Simulation summary

Task: estimate the DFT (LDA) result for In2B2P3As [R3m] (remark: doubtful: the cell is unstable against strain in DFT).
Answer: elastic stiffness constant C11 104.5 GPa, elastic stiffness constant C12 42.84 GPa, elastic stiffness constant C13 77.89 GPa, elastic stiffness constant C33 185.1 GPa and elastic stiffness constant C44 -2.49 GPa

Task: estimate the r²SCAN+rVV10 result for RhGeTe3 [R-3].
Answer: average Rh vibrational frequency ωav 169 cm⁻¹, average Ge vibrational frequency ωav 187 cm⁻¹ and average Te vibrational frequency ωav 119 cm⁻¹

Q: What does r²SCAN with the coupling to phonons give for Rh3Ca2Ge [R-3m]?
A: The Sommerfeld coefficient γ (r2SCAN, SOC-corrected where applicable) is 9.37 mJ/(mol K²).

Task: estimate the DFT-r2SCAN result for Sc_Ni substitutional defect at the interface between NiSi(010) and Si(001) (incorporated dose: 1.69x10^14 at/cm2) (remark: another sort of site lies lower; a lone dopant may differ; an idealized interface; this method failed its lab check).
Answer: barrier height for electrons (ΦB,n) 0.37 eV and p-type Schottky barrier height 0.41 eV

Task: estimate the DFT-r2SCAN result for PuIn3S6 [P2_1/m].
Answer: formation enthalpy -1.1 eV atom⁻¹

Q: What does r²SCAN+rVV10 give for SnHgCu2TeSe3 [Cm]?
A: The cell volume per atom is 26 A^3/atom.

Task: estimate the DFT-r2SCAN result for RhMg8Ge2 [C2/m].
Answer: imaginary dielectric function ε2 (interband only) at 0.5 eV 33, imaginary dielectric function ε2 (interband only) at 0.75 eV 24, imaginary dielectric function ε2 (interband only) at 1 eV 25, imaginary dielectric function ε2 (interband only) at 1.25 eV 34, imaginary dielectric function ε2 (interband only) at 1.5 eV 34 and imaginary dielectric function ε2 (interband only) at 2 eV 30

Task: estimate the DFT-r2SCAN result for AlNb2TaB8 [P6/mmm].
Answer: electronic DOS at the Fermi energy 0.25 per eV per atom

Task: estimate the DFT-r2SCAN result for B2TeO6 [P-3].
Answer: density 4.12 g/cm^3 and cohesive energy 5.32 eV atom⁻¹

Task: estimate the r²SCAN0 result for α-O (under biaxial strain of -1.5% in the (100) plane).
Answer: maximum spin magnetic moment on a single atom 0.851 μ_B

Q: What does DFT-r2SCAN give for AgPt12Sb3 [P4/mmm]?
A: The silver electric field gradient (Vzz) is 3.61 ×10²¹ V/m² and the asymmetry parameter of the electric field gradient at Ag is 0.00.

Task: estimate the DFT-r2SCAN result for Na3BO3 [P2_1/c] (300 K).
Answer: 50% thermal conductivity accumulation frequency at 100 nm grain size 67 cm⁻¹ and 90% thermal conductivity accumulation frequency at 100 nm grain size 219 cm⁻¹

Q: What does PBE0 give for α-Ta2SrO6?
A: The cell length a is 11.050 Å, the b-axis length is 7.633 Å and the length of lattice vector c is 5.626 Å.
Experiment gives Ta2SrO6 (Pnma) a = 11.013, b = 7.632, c = 5.621 Å (diffraction, on the paper's own axes).

Q: What does DFT-r2SCAN give for a (100)-oriented Zn2La4O surface [Fd-3m] (remark: on the La side of (100), next to La)?
A: The r2SCAN E_act for surface dissociation of CH4 (gas-phase initial state) is 0.591 eV, the Ea(CH4* dissociation, r2SCAN) is 0.80 eV, the ETS(CH4 dissociation, r²SCAN) is 0.59 eV and the r2SCAN dissociative adsorption energy of CH4 (adjacent fragments) is -1.02 eV.

Q: What does r²SCAN+U give for Ca4FeGa3O10 [P21/c]?
A: The iron electric field gradient (Vzz) is 7.16 ×10²¹ V/m² and the asymmetry parameter of the electric field gradient at Fe is 0.38.

Q: What does r²SCAN+SOC give for NbFr2SeCl5 [I4mm] (+1.5% [001] uniaxial strain)?
A: The theoretical band gap Eg is 1.8 eV.

Q: What does DFT-r2SCAN give for Sn2Pt2ZrSc [R3m]?
A: The electronic DOS at the Fermi energy is 0.53 per eV per atom.

Task: estimate the HSE06 + spin-orbit coupling result for holes in YScO2S [P4mm].
Answer: Seebeck coefficient S at room temperature and doping concentration 1e+18 cm⁻³ 663 μV/K, Seebeck coefficient S at room temperature and doping concentration 1e+19 cm⁻³ 467 μV/K, Seebeck coefficient S at room temperature and doping concentration 1e+20 cm⁻³ 285 μV/K and Seebeck coefficient S at room temperature and doping concentration 1e+21 cm⁻³ 135 μV/K

Task: estimate the DFT-r2SCAN result for Pt5Pd4Ru [P4/mmm].
Answer: G-modulus 76.9 GPa, Young's modulus E 208 GPa, ν 0.35, density 16.7 g/cm^3 and bulk modulus B 235 GPa

Q: What does DFT-r2SCAN give for VPN3 [Amm2]?
A: The C_abs/V of a small sphere in water (400–700 nm) is 12 μm²/μm³ and the C_abs/V of a small sphere in water (700–1350 nm) is 2.9 μm²/μm³.

Task: estimate the RPBE result for Lu2O3 [Ia-3].
Answer: elastic stiffness constant C33 216 GPa, elastic stiffness constant C44 72.9 GPa and elastic stiffness constant C66 72.9 GPa

Q: What does r²SCAN+U give for Ni2MgAsO6 [P1]?
A: The bulk modulus is 188 GPa.

Task: estimate the HISS result for CaSrSi [Pnma].
Answer: band gap calculated with HISS 0.98 eV and theoretical HISS minimum direct gap minus fundamental gap 0.00 eV

Task: estimate the DD-RSH-CAM result for a phosphorus interstitial in cubic Mg3P2 (remark: further charges may be stable).
Answer: (+3/0) level relative to the valence band maximum 0.94 eV, (+3/0) level's depth below the conduction band minimum 1.64 eV, (0/-1) level relative to the valence band maximum 1.67 eV and (0/-1) level's depth below the conduction band minimum 0.91 eV

Task: estimate the the RPA on the bulk modulus (on r²SCAN's orbitals) result for CuSc2Si2 [C2/m].
Answer: bulk modulus K calculated within the RPA 114 GPa

Task: estimate the r²SCAN and r²SCAN+rVV10 result for ordered Ba2SiTe2.5Se1.5 [P1].
Answer: static k value 12

Task: estimate the DFT-r2SCAN result for PtPd3Fe [Cm].
Answer: cell volume per atom 15 A^3/atom

Q: What does DFT-r2SCAN give for SrAgZnGa2 [I-4m2]?
A: The NN Ga–Ga separation is 2.56 Å, the shortest Ag–Ga bond length is 2.61 Å, the shortest Zn–Ga bond length is 2.61 Å and the shortest Sr–Ga bond length is 3.41 Å.

Task: estimate the DFT-r2SCAN result for GaTaO4 [Pna21].
Answer: conduction-band effective mass along c 0.78 m₀, electron effective mass along [100] 1.4 m₀ and electron effective mass along the b axis 8.1 m₀

Q: What does r²SCAN+rVV10 give for Sr3As4 [Fdd2]?
A: The hydrostatic pressure coefficient of the energy gap is -26.1 meV/GPa, the theoretical bandgap volume deformation potential αV is 1.13 eV, the theoretical volume deformation potential of the minimum direct band gap is 0.77 eV and the bulk modulus B is 43.2 GPa.

Task: estimate the r²SCAN+rVV10 result for RuO2 (110) on ZnF2 (110) (remark: this method failed a lab check: work of separation).
Answer: interface separation energy 1.85 J m-2

Q: What does DFT-r2SCAN give for Cu2Pd5Ca2Ge [P4/mbm]?
A: The plasma energy ħω_p is 3.53 eV, the rms Fermi velocity ⟨v_F²⟩^(1/2) is 4.96 ×10⁵ m/s, the resistivity–mean free path product (ρλ) is 20.9 ×10⁻¹⁶ Ω m², the minimum unscreened plasma frequency is 2.93 eV, the largest principal value of ωp is 4.50 eV and the figure of merit ρλ along the optimal transport axis is 14.4 ×10⁻¹⁶ Ω m².